DFT results

VReB (Cmcm) by PBE → density 12.43 g/cm³, cohesive energy 7.04 eV/atom, states at Fermi level 0.67 per eV per atom
4H-CdI2 by HSE06 → computed least direct gap 3.36 eV [experimental value: smallest direct gap 3.8 eV (at an unstated temperature, by optical reflectivity, on a single crystal)]
m-ZrO2 by PBEsol → volume 12 Å³ per atom [experimental value: volume 11.72 Å³/atom (diffraction)]
Hf2Nb (P-3m1, #164) by PBE → density 11.70 g/cm³, mean distance to the nearest neighbour 2.943 Å, lattice constant a 3.215 Å, lattice constant c 14.27 Å, mean distance from the Hf site to its 12 nearest neighbours 3.157 Å
Li4ZnAl3 (R3m, #160) by r2SCAN → net moment 0.0 μB per atom
MgS (P63/mmc, #194) by r²SCAN+rVV10 → volume 21 Å³ per atom [experimental value: MgS (Fm-3m): volume 17.61 Å³/atom (diffraction)]
Ba3Mn4Pb2Bi2 (I4/mmm) by r2SCAN → largest atomic moment 4.32 μB, magnetisation 0.00 T, size of the spin polarisation at Fermi level 0.0 %, lead of parallel spins over the best other order -180 meV per magnetic atom
InGaS3 (P-3m1) by optB86b-vdW → energy of formation -0.6 eV per atom
GaSb-I, -1.2% biaxial strain in the (001) plane by PBEsol → density 5.651 g/cm³, mean distance to the nearest neighbour 2.634 Å, shortest distance from Sb to its first shell of neighbours 2.634 Å, longest distance from Sb to its first shell of neighbours 2.634 Å, strain normal to the (001) plane 1.018 % [experimental value: unstrained GaSb (F-43m): density 5.61 g/cm³ (300 K)]
Mo3W (Fm-3m, #225) by PBEsol → bulk modulus 293 GPa
CsCuTe (Cmcm, #63) by HSEsol → computed least direct gap 2.68 eV, density 4.54 g/cm³, energy above competing phases 110 meV/atom
PbBiO2I (I4mm) by r²SCAN+rVV10 → density 8.65 g/cm³, energy above competing phases 15 meV/atom, cohesive energy 3.81 eV/atom
Sr(ClO2)2 (Ccce, #68) by r²SCAN+rVV10 → lowest optical vibration at Γ 94 cm⁻¹, highest vibration at Γ, with the longitudinal shift 889 cm⁻¹
CaC2-type LaC2 by PET-OMat-S (machine-learned potential) → lowest optical phonon at the zone centre (negative if imaginary) 262.1 cm⁻¹
Heusler TiAu2In by PBEsol (remark: without LO-TO splitting) → top optical phonon 149 cm⁻¹
KNaTiO3 (C2/c) by r2SCAN → electronic permittivity 3.14
ErGa2 (P6/mmm, #191) by r2SCAN → density 8.41 g/cm³, energy above competing phases -58 meV/atom, states at Fermi level 0.34 per eV per atom
Na2TaNbO6 (R-3, #148), (11-20) surface plane, 5.5 Å film by PBEsol → surface electron affinity 2.6 eV
Ni5O6 (P4/mmm, #123) by r2SCAN → computed band gap 0.0 eV
TiSi3C4 (P3m1, #156), at 3 GPa by PBEsol → computed smallest direct gap 1.361 eV
AuCd (P63/mmc, #194) by PBEsol → density of states within about 0.2 eV of the Fermi level 0.267 states/eV per atom, mean Fermi velocity 11.23 10⁵ m/s, Drude plasma energy (mean over directions) 7.267 eV, Drude plasma energy (in the basal plane) 7.370 eV, Drude plasma energy (along c) 7.057 eV, resistivity times mean free path, ρλ (mean over directions) 11.77 10⁻¹⁶ Ω m²
PoSe2 (C2/m, #12) by r²SCAN+D4 → density 6.84 g/cm³, energy above competing phases -24 meV/atom
T2-MgAl2C2, +2% uniaxial strain along [11-20] by PBEsol+D3(BJ) → mean electron mass 0.36 electron masses
NaSrSb (P-62m, #189) by PBEsol → hole mass (harmonic mean over directions) 0.243 m_e, shear modulus (Hill average) 22.97 GPa, Young's modulus (Hill average) 55.38 GPa, elastic constant C11 56.07 GPa, elastic constant C12 14.50 GPa